composition & method & volume of the conventional unit cell \\
\hline
TmBO3 (P63/mcm, Z = 6, diffraction) & experiment & 326.3 Å³, or 10.88 Å³ per atom \\
LiY3Si2O8F2 (C2/c, Z = 4, 293 K, diffraction) & experiment & 755.3 Å³, or 11.80 Å³ per atom \\